1. LaNb<sub>6</sub>S<sub>8</sub> (space group P-3): r²SCAN+rVV10 formation energy -1.38 eV/atom
2. LiZr2MoIn2 (space group P4/mmm): PBEsol with the coupling to phonons Sommerfeld coefficient γ 18.58 mJ/(mol K²)
3. Na2SiN2 (space group Ibam): r2SCAN (remark: without LO-TO splitting) highest zone-center phonon 891 cm-1
4. cobalt(II) telluride (space group P6<sub>3</sub>/mmc): r2SCAN density of states within about 0.2 eV of the Fermi level 0.724 states/eV per atom, mean Fermi velocity 3.604 10⁵ m/s
5. LaScSe<sub>3</sub> (space group Pnma): HSE06 calculated least direct gap 2.24 eV
6. Cu3Au-type ZrIr<sub>3</sub>: PBE bulk modulus 271 GPa
7. NaZnP (space group P6<sub>3</sub>/mmc): HSE06 calculated least direct gap 1.93 eV
8. ScPaF<sub>8</sub> (space group P-42c): r2SCAN density 5.97 g/cm³, energy above competing phases 3 meV/atom, cohesive energy 5.83 eV/atom
9. NbSe2 (space group P63/mmc), sheet, 2 layers: PBE+D3(BJ) cleavage energy 0.65 J/m2
10. rock-salt PbTe (space group Fm-3m), +1.5% biaxial strain in the (001) plane: GFN1-xTB (tight binding) volume 31.2 Å³/atom [measured: unstrained PbTe (Fm-3m): volume = 33.90 Å³/atom (diffraction)]
11. Mn<sub>5</sub>GeO<sub>8</sub> (space group C2): r2SCAN magnetic moment 0.22 μB/atom
12. Bi<sub>2</sub>OCl<sub>2</sub>F<sub>2</sub> (space group C2/m): r²SCAN+rVV10 density 6.62 g/cm³, cohesive energy 3.60 eV/atom
13. YAlN<sub>2</sub> (space group P3m1), -2.4% biaxial strain in the (0001) plane, other dimensions held: PBEsol calculated band gap 1.96 eV
14. triiron silicide (space group Pm-3m), transition: Curie: PBE linear response Curie-Weiss temperature by linear response 1308 K, magnon bandwidth by linear response 572 meV
15. Sr3Co2O6 (space group Immm): r2SCAN magnetic moment 0.00 μB/atom [measured: Sr3Co2O6 (R-3c): saturation moment per atom = 0.4091 μB (powder, in a saturating field, SQUID magnetometry)]
16. galena (lead sulfide) (space group Fm-3m), +3.6% biaxial strain in the (001) plane: r2SCAN energy relative to the unstrained cell 28.05 meV/atom, mean in-plane stress, positive in tension 4.297 GPa
17. Cd<sub>4</sub>S<sub>3</sub>O (space group Pm-3m): PBEsol volume 18.1 Å³/atom
18. TaWMoC<sub>2</sub> (space group R3m): PET-OMat-S (machine-learned potential) lowest optical phonon at the zone centre (negative if imaginary) 93.84 cm⁻¹
19. MgTa<sub>2</sub>O<sub>3</sub>N<sub>2</sub> (space group C2/m): HSE06 calculated band gap 2.80 eV
20. HfSSe (space group P3m1), two-dimensional crystal, 1 layer: SevenNet-0+D3(BJ) (machine-learned potential) cleavage energy 0.44 J/m2
21. LaAl<sub>3</sub>S<sub>6</sub> (space group R3): r2SCAN density 3.05 g/cm³, energy above competing phases 83 meV/atom, cohesive energy 4.75 eV/atom
22. LiMgAgSn (space group F-43m): r2SCAN density 5.73 g/cm³, cohesive energy 2.60 eV/atom, states at Fermi level 0.162 per eV per atom
23. ytterbium diboride (space group P6/mmm): the free ion's multiplets free f ion's effective moment at 300 K 4.5 μB
24. InCrGeS<sub>4</sub> (space group P2/m): r2SCAN density 3.85 g/cm³, energy above competing phases 146 meV/atom, cohesive energy 3.67 eV/atom
25. B2O3 (space group C2): r2SCAN density 1.85 g/cm³, energy above competing phases 32 meV/atom, cohesive energy 6.69 eV/atom [measured: B2O3 (amorphous): density = 1.844 g/cm³ (298 K, glass, 18-25 C); B2O3 (phase not stated): cohesive energy = 3145.7 kJ/mol, or 6.5206 eV per atom (298 K, standard enthalpy of atomisation)]
26. chromium antimonate (space group Cmmm): PBE formation energy -1.60 eV/atom
27. In2(CN2)3 (space group C2/m): HSE06 calculated band gap 3.56 eV
28. RbBi (space group Pmma): vdW-DF-cx magnetic moment 0.00 μB/atom
29. NbSi2 (space group P3212): LAK density of states within about 0.4 eV of the Fermi level 0.293 states/eV per atom
30. rutile-type iridium oxide, neutral point defect V<sub>O</sub>, 24-atom cell, O-rich: r²SCAN+rVV10 (remark: doubtful: it includes the strain energy of another functional's geometry) formation energy 3.75 eV
31. Na4Al3Si3O12I (space group P-43n): r2SCAN electronic permittivity by r2SCAN 2.35
32. LiCaPb (space group P-6m2): phonons alone in r²SCAN, at 300 K mean free path of electrons at 300 K in r2SCAN 8.1 nm